Simulation summary

## TiW2O7 [P-1]
r²SCAN+U+rVV10 results
ρ: 7.84 g/cm³
formation energy with respect to competing phases: 25 meV/atom

## In3Al3PN5 [P3m1]
r2SCAN meta-GGA results
ρ: 5.120 g/cm³
average nearest-neighbor distance: 2.024 Å
lattice parameter a: 3.379 Å
lattice parameter c: 17.27 Å
mean N-site bond distance (CN = 4): 2.057 Å

## YPd2Sn [Fm-3m]
r2SCAN meta-GGA results
ρ: 9.075 g/cm³
average nearest-neighbor distance: 2.923 Å
lattice parameter a: 6.751 Å
mean Pd-site bond distance (CN = 14): 3.117 Å
experimental value: a = 6.716 Å (polycrystal, powder X-ray diffraction)